Q: What does r²SCAN give for Au5RuZn6 (No. 65)?
A: The nearest neighbours (Ru–Zn) is 2.64 Å and the nearest neighbours (Au–Zn) is 2.70 Å.

Task: estimate the r²SCAN+U result for Ba2FeO6Re (No. 139).
Answer: mean Bader basin volume (Ba) 21.1 Å³, mean Bader basin volume (Fe) 9.2 Å³, mean Bader basin volume (Re) 9.2 Å³ and mean Bader basin volume (O) 12.2 Å³

Q: What does DFT-LDA give for HfAgCuIn (F-43m)?
A: The lowest optical phonon at the zone centre (negative if imaginary) is 124.2 cm⁻¹.

Q: What does HISS give for Ag5Eu (No. 216)?
A: The lowest optical phonon at the zone centre (negative if imaginary) is 49.74 cm⁻¹.

Q: What does HISS give for Ag3Ru (No. 187)?
A: The density of states within about 0.2 eV of the Fermi level is 0.295 states/eV per atom and the spin polarisation near the Fermi level is -9.52 %.

Task: estimate the r²SCAN+U result for NiO6SbSr2 (No. 87).
Answer: rms displacement along one axis at 0 K (Sr) 0.040 Å, rms displacement along one axis at 0 K (Ni) 0.036 Å, rms displacement along one axis at 0 K (Sb) 0.028 Å and rms displacement along one axis at 0 K (O) 0.059 Å

Task: estimate the r²SCAN result for LaN5Th4 (No. 87).
Answer: width of the clear window above the lowest plasmon 0.00 eV, width of the hyperbolic range of photon energy 0.00 eV, chroma C* 52, lightness L* 64, redness a* 21 and yellowness b* 48

Q: What does AM05 give for HfFeNiSi2 (I-4m2) (remark: without LO-TO splitting)?
A: The highest zone-center phonon frequency is 545 cm-1.

Task: estimate the revTPSS result for WCl4 (C2/m).
Answer: net magnetic moment 0.00 μB/atom

Q: What does r²SCAN + SOC give for n-type conduction in Ruddlesden–Popper Li2O7SrTa2 (No. 139)?
A: The Seebeck coefficient at 300 K (doping 1e+18 per cm³) is -485 μV/K, the Seebeck coefficient at 300 K (doping 1e+19 per cm³) is -288 μV/K, the Seebeck coefficient at 300 K (doping 1e+20 per cm³) is -108 μV/K and the Seebeck coefficient at 300 K (doping 1e+21 per cm³) is -21 μV/K.

Q: What does r²SCAN give for C2GaInMo4 (No. 187)?
A: The field gradient Vzz (In) is -20.4 ×10²¹ V/m², the field gradient's asymmetry (In) is 0.00, the quadrupole coupling size (In) is 381 MHz, the highest NQR line (In) is 63.5 MHz, the field gradient Vzz (Ga) is -11.6 ×10²¹ V/m² and the field gradient's asymmetry (Ga) is 0.00.

Task: estimate the r²SCAN result for In7Sr2(20-21) (No. 164).
Answer: work function 3.64 eV

Task: estimate the r²SCAN result for Au3SZr5 (No. 193).
Answer: plasma frequency 2.11 eV, rms Fermi velocity 2.02 ×10⁵ m/s, resistivity times mean free path 25.6 ×10⁻¹⁶ Ω m², lowest plasma frequency 1.52 eV, highest plasma frequency 2.97 eV and resistivity times mean free path along best axis 14.8 ×10⁻¹⁶ Ω m²

Q: What does GGA-PBEsol give for ZrCoAs (P4/nmm)?
A: The lowest optical phonon at the zone centre (negative if imaginary) is -62.68 cm⁻¹.

Q: What does r²SCAN give for Ge2O6Zr(1 1 0) (No. 15) (top layer O, then O and Zr)?
A: The surface energy is 0.89 J/m2.

In experiments on LiNO3 (R-3c), the formation enthalpy is -115.47 kcal/mol (298 K).
Q: What does BEEF-vdW give for lithium nitrate (No. 167)?
A: The formation energy is -0.95 eV/atom.

Q: What does r²SCAN give for CaO8P2Pt (No. 147)?
A: The field gradient Vzz (Ca) is 0.97 ×10²¹ V/m², the field gradient's asymmetry (Ca) is 0.00, the quadrupole coupling size (Ca) is 0.952 MHz, the highest NQR line (Ca) is 0.204 MHz, the field gradient Vzz (P) is -3.08 ×10²¹ V/m² and the field gradient's asymmetry (P) is 0.00.

Task: estimate the r²SCAN+rVV10 result for tetragonal Y2BiO2(001) grown on cubic TiN(100).
Answer: work of separation 1.54 J/m², shortest distance across 2.46 Å and contact potential 1.35 eV

Task: estimate the r²SCAN result for La2Rh2Y3 (No. 12).
Answer: field gradient Vzz (La) -5.03 ×10²¹ V/m², field gradient's asymmetry (La) 0.08, quadrupole coupling size (La) 25.1 MHz, highest NQR line (La) 5.36 MHz, field gradient Vzz (Rh) -11.1 ×10²¹ V/m² and field gradient's asymmetry (Rh) 0.51

Task: estimate the r²SCAN result for CeIn2Pd3 (No. 62).
Answer: permittivity at 633 nm (ε1) -0.91 and permittivity at 633 nm (ε2) 15

Task: estimate the mBEEF result for BaCaBi (P4/nmm).
Answer: volume 40.2 Å³/atom

Experiment gives CuNb2O6 (phase not stated) a density of 5.6 g/cm³.
Task: estimate the r²SCAN result for CuNb2O6 (Pbcn).
Answer: energy above hull 6 meV/atom, cohesive energy 6.17 eV/atom and density 5.64 g/cm³

Task: estimate the GGA-PBEsol result for CuNi3 (No. 47).
Answer: plasma energy (carriers by spin, majority) 4.8 eV, states at Fermi level (carriers by spin, majority) 0.19 per eV per atom, electron phonon coupling lambda (carriers by spin, majority) 0.058, transport electron phonon coupling (carriers by spin, majority) 0.059, plasma energy (carriers by spin, minority) 2.9 eV and states at Fermi level (carriers by spin, minority) 1.32 per eV per atom

Experiment gives MgV2O5 (Cmcm) a highest zone-centre phonon of 1002 cm⁻¹ (Raman scattering).
Q: What does r²SCAN+U give for MgV2O5 (Cmcm) (remark: without LO-TO splitting)?
A: The highest zone-center phonon frequency is 1023 cm-1.

Q: What does r²SCAN give for Sc5O7 (C2/m)?
A: The permittivity at 633 nm (ε1) is 1.5 and the permittivity at 633 nm (ε2) is 0.95.

Q: What does GGA-PBEsol give for a neutral missing oxygen atom (v_O) (site 1 of 4) in Ga2O7Ti2 (No. 14) (44-atom cell, from the pure elements)?
A: The formation energy is 5.51 eV.

Task: estimate the r²SCAN result for BaNbO3 (No. 194).
Answer: bulk over shear modulus 2.10, longitudinal sound speed 5.83 km/s, transverse sound speed 3.15 km/s, mean sound speed 3.51 km/s, Debye temperature 429 K and minimum lattice thermal conductivity 1.1 W/(m K)

Q: What does r²SCAN+rVV10 with HSE06 band edges give for a cadmium antisite on the arsenic site (Cd_As) in CaAl2Si2-type As2BaCd2 (remark: further charges may be stable)?
A: The emission width at 300 K (electron capture at charge +2) is 0.25 eV.

Q: What does GGA-PBEsol give for CoPtSn2 (P-3m1)?
A: The density is 11.26 g/cm³, the energy above competing phases is 21 meV/atom and the states at Fermi level is 0.55 per eV per atom.

Task: estimate the HSE result for ordered Hf0.75Ti0.25O2(1 1 2) (No. 121) (top layer 2 O, then O, from the bulk band edges).
Answer: surface ionization energy 8.41 eV

Task: estimate the r²SCAN result for Sc2Hf2Ag (I4/mmm).
Answer: unscreened plasma energy of free electrons 3.30 eV, least unscreened plasma energy over polarisations 2.70 eV, lowest plasmon 7.66 eV, plasmonic quality −ε1/ε2 at 633 nm 0.42, sunlight absorbed by an opaque piece 40 % and daylight through a 10 nm film 35 %

Q: What does r²SCAN give for Nb5Sb4 (No. 87)?
A: The field gradient Vzz (Sb) is -15.1 ×10²¹ V/m², the field gradient's asymmetry (Sb) is 0.15, the quadrupole coupling size (Sb) is 198 MHz and the highest NQR line (Sb) is 59.1 MHz.